r2SCAN + SOC gives holes in β-SnSe (Cmcm, #63) (remark: The undoped crystal's own electrons and holes change the coefficient by 10 μV/K or more up to 10¹⁸ per cm³ at 600 K and up to 10¹⁹ at 900 K, and the second set's often at heavier doping and lower temperature too. Those values hang on the gap, and on giving electrons and holes the same relaxation time. r2SCAN usually makes a gap too narrow. HSE06 gives these bands a gap of 0.45 eV) an absolute Seebeck coefficient S(T = 900 K) at doping level N = 1e+18 cm⁻³ of 65 μV/K, an absolute Seebeck coefficient S(T = 900 K) at doping level N = 1e+19 cm⁻³ of 229 μV/K, an absolute Seebeck coefficient S(T = 900 K) at doping level N = 1e+20 cm⁻³ of 211 μV/K and an absolute Seebeck coefficient S(T = 900 K) at doping level N = 1e+21 cm⁻³ of 82 μV/K.
r2SCAN+rVV10 predicts that C₁₀H₁₆BrN₃ (Cc, #9) has a hole effective mass at 9° from the c axis of 8.6 m0, a hole effective mass along b of 14 m0 and an effective hole mass along a direction tilted 9° from the normal to the b–c plane of 17 m0.
r2SCAN+U gives Cs₂NiO₃ (Cmcm, #63) a V/N of 19.0 A^3/atom.
HSE06 hybrid DFT predicts that cubic PrH₂ has a V/N of 14.2 A^3/atom. Experiment gives PrH2 (Fm-3m) a volume of 13.80 Å³/atom (diffraction).
r2SCAN+rVV10 gives ordered La₂AsTe₀.₅Se₀.₅ (P2/m, #10) an abs. cross section per particle volume (small sphere in water, 400–700 nm) of 8.3 μm²/μm³ and an abs. cross section per particle volume (small sphere in water, 700–1350 nm) of 20 μm²/μm³.
r2SCAN meta-GGA gives Ca2PbSi3O9 (P-1) a crystal density of 4.35 g/cm³, an energy relative to the most stable decomposition products of -4 meV per atom and a cohesive energy of 6.08 eV per atom. When it is measured, the density is 4.31 g/cm³ (margarosanite).
r2SCAN meta-GGA gives CaReSiO₅ (C2/c, #15) a magnetic moment per atom of 0.00 μ_B/atom.
r2SCAN meta-GGA predicts that TiRh (P4/mmm) has a N(E) within ~0.2 eV of EF of 1.173 states/eV per atom and an average vF of 3.571 10⁵ m/s.
r2SCAN meta-GGA predicts that CsGd(SO₄)₂ (P-3, #147) has an absolute difference between majority- and minority-spin VBM energies of 0.00 eV and a fully spin-polarised energy range at the bottom of the conduction band of 1.43 eV.
r2SCAN meta-GGA gives V2O5 (Cc) a Raman shift of the strongest line of 416 cm^-1, an area fraction of the most intense Raman line in per cent of 9, a Raman efficiency (strongest line) of 530 ×10⁻⁹ per cm per sr, a Raman scattering efficiency integrated over the whole spectrum of 5600 ×10⁻⁹ per cm per sr and an average electronic permittivity εel of 5.20. In experiments on V2O5 (Pmmn), the electronic permittivity is 4.
r2SCAN+U gives CoNb2O6 (C2/m) a shortest Nb–O bond length of 1.83 Å and a shortest Co–O bond length of 2.04 Å.
r2SCAN meta-GGA predicts that SnSiO₃ (P2/c, #13) has a stiffness matrix element C46 of -1.2 GPa.